When Pb3SnSeSTe2 (Pm) (m/n superlattice, m = 2, n = 2) is calculated with PBEsol, the energy of formation is -0.4 eV/atom.
We ran r2SCAN+rVV10 on Mg$_{10}$(CN$_{2}$)$_{9}$BrCl (P3m1) and found that its barrier to sliding is 0.83 meV/Å².
When GdMo$_{2}$SiC (Cmcm) is calculated with r2SCAN, the depth of absorption at 30.4 nm by TDDFT is 13.0 nm, the depth of absorption at 58.4 nm by TDDFT is 13.9 nm, the reflectance at 30.4 nm by TDDFT is 1.21 % and the reflectance at 58.4 nm by TDDFT is 7.8 %.
We ran PBEsol on La2YCu3O6 (C2/m) and found that its volume is 17 Å³/atom.
We ran r2SCAN on Y$_{3}$Zn$_{4}$Ga$_{4}$(1 0 0) surface (Immm) (outermost layer Y$_{3}$Zn$_{4}$Ga$_{4}$, subsurface Y$_{3}$Zn$_{4}$Ga$_{4}$) and found that its work function is 4.0 eV.
We ran r2SCAN+rVV10 on Tl$_{2}$HgBr$_{4}$ (C2/m) and found that its electron mass (at 19° from the normal to the ab plane) is 0.41 m_e, its electron mass (along b) is 0.67 m_e and its electron mass (at 19° from a) is 2.5 m_e.
When PbHg$_{3}$Br$_{8}$ (C2/m) is calculated with r2SCAN+rVV10, the volume is 32 Å³/atom.
We ran r2SCAN+rVV10 on BiOAt (P4/nmm) and found that its energy above hull is 0.0 meV/atom, its density is 9.36 g/cm³ and its formation energy with spin-orbit coupling is -0.797 eV/atom.
When TiCu (Pmma) is calculated with PBEsol, the lowest optical phonon at the zone centre (negative if imaginary) is 103.4 cm⁻¹.
When Ir$_{2}$Ge$_{3}$ (R-3c) is calculated with r2SCAN, the interband ε2 (0.5 eV) is 40, the interband ε2 (0.75 eV) is 22, the interband ε2 (1 eV) is 15, the interband ε2 (1.25 eV) is 12, the interband ε2 (1.5 eV) is 13 and the interband ε2 (2 eV) is 17.
We ran r2SCAN shifted to the HSE06 gap on GdP5 (P21/m) and found that its refractive index at 589 nm (along c) is 3.51, its refractive index at 589 nm (along b) is 3.80 and its refractive index at 589 nm (perpendicular to the bc plane) is 3.90.
When Ba$_{3}$TiS$_{5}$ (I4/mcm) is calculated with r2SCAN+SOC, the undoped Seebeck coefficient (900 K) is 492 μV/K.
We ran r2SCAN on Zr$_{2}$AlSn$_{3}$ (Amm2) and found that its volume is 22 Å³/atom.
We ran r2SCAN on Na3Li3Sc2F12 (Ia-3d) and found that its energy above hull is 0.0 meV/atom, its cohesive energy is 4.90 eV/atom and its density is 2.78 g/cm³.
When Hf$_{2}$Ni$_{3}$Rh$_{3}$ (Pmmm) is calculated with r2SCAN, the bulk modulus is 212 GPa.
We ran r2SCAN+rVV10 on SrHI (P4/nmm) and found that its net moment is 0.0 μB/atom.
We ran r2SCAN on LuSc$_{2}$WRu$_{4}$(1 0 0) surface (P4/mmm) and found that its work function is 3.0 eV.
When Zr$_{2}$Cu$_{2}$GeSiAs$_{2}$ (P-4m2) is calculated with r2SCAN, the states at the Fermi level per eV per atom of its element (Zr 4d) is 0.28, the states at the Fermi level per eV per atom of its element (Cu 3d) is 0.036, the states at the Fermi level per eV per atom of its element (Ge 4s) is 0.019, the states at the Fermi level per eV per atom of its element (Ge 4p) is 0.11, the states at the Fermi level per eV per atom of its element (Si 3p) is 0.13 and the states at the Fermi level per eV per atom of its element (As 4s) is 0.003.
We ran r2SCAN on HgPd2PtO6 (Cmmm) and found that its energy of formation is -0.6 eV/atom.
We ran HSE06 on Cu$_{2}$MoO$_{5}$(1 0 -1) surface (C2/m) (outermost layer O, subsurface O, from the bulk band edges) and found that its surface ionization energy is 7.9 eV.
Experiment gives MgTi2O5 (Cmcm) a static permittivity of 17.4 (powder, microwave dielectric measurement). When MgTi$_{2}$O$_{5}$ (P2$_{1}$) is calculated with r2SCAN, the static permittivity is 23.
We ran HSE06+SOC on holes in BeSe (P42/mnm) and found that its Seebeck coefficient at 600 K (doping 1e+18 per cm³) is 595 μV/K, its Seebeck coefficient at 600 K (doping 1e+19 per cm³) is 399 μV/K, its Seebeck coefficient at 600 K (doping 1e+20 per cm³) is 215 μV/K and its Seebeck coefficient at 600 K (doping 1e+21 per cm³) is 81 μV/K.
When K$_{4}$V(CN)$_{6}$ (P2$_{1}$/c) is calculated with r2SCAN, the mean electron mass is 2.40 m_e.
We ran r2SCAN on Sr$_{4}$Nb$_{2}$O$_{9}$ (P-1) and found that its bulk modulus is 117 GPa.